DFT results

Nb2 O5 in P21/m, no. 11 was studied in rev-vdW-DF2, where its calculated band gap equals 2.60 eV. Experimentally, Nb2 O5 (phase not stated) has a band gap of 3.49 eV.
B3 Hf2 in Cmcm, no. 63 was studied in DFT (r2SCAN), where its calculated band gap equals 0.00 eV.
Within hybrid DFT (HSE06), As1 Cs3 F7 in P4/mbm, no. 127 is found to have a calculated band gap of 1.83 eV.
Sr2MgUO6 in P21/c was studied in hybrid DFT (HSE06), where its calculated band gap equals 4.04 eV.
Within r2SCAN+D3(BJ)-ATM, C16H4Cl4N4 in P-1, no. 2 (+0.5% biaxial strain in the (010) plane) is found to have a calculated band gap of 1.73 eV.
LaBiScAlO6 in R3 was studied in HSE03, where its calculated band gap equals 3.82 eV.
Within HISS, Fe1 Nb1 O6 Sr2 in C2/m, no. 12 (+2.4% uniaxial strain along [010]) (remark: not the ground state) is found to have a calculated band gap of 3.62 eV. When unstrained Fe1 Nb1 O6 Sr2 (cubic double perovskite, Fm-3m) is measured, the band gap is 2.06 eV.
PbGeSiN4 in Imma was studied in DFT (r2SCAN), where its calculated band gap equals 0.58 eV.
Am1 O12 P4 Tl2 in I-4, no. 82 was studied in DFT (r2SCAN), where its calculated band gap equals 0.22 eV.
Cr1 Se4 V1 in P-6m2, no. 187 was studied in hybrid DFT (HSE06), where its calculated band gap equals 0.22 eV.
Within hybrid DFT (HSE06), Al5 In1 O18 Y6 in Cm, no. 8 is found to have a calculated band gap of 4.96 eV.
Within hybrid DFT (HSE06), InAlO3 in P63/mmc is found to have a calculated band gap of 4.06 eV.
Cd3O2F2 in P21/c was studied in hybrid DFT (HSE06), where its calculated band gap equals 2.41 eV.
pyrite-type SnO2 was studied in DD-RSH-CAM, where its calculated band gap equals 3.76 eV. Experiment gives SnO2 (P42/mnm) a band gap of 3.6 eV (300 K, optical).
La1 P2 in P21/c, no. 14 was studied in hybrid DFT (HSE06), where its calculated band gap equals 0.26 eV.
Within hybrid DFT (HSE06), CaZnIn in C2/m is found to have a calculated band gap of 0.00 eV.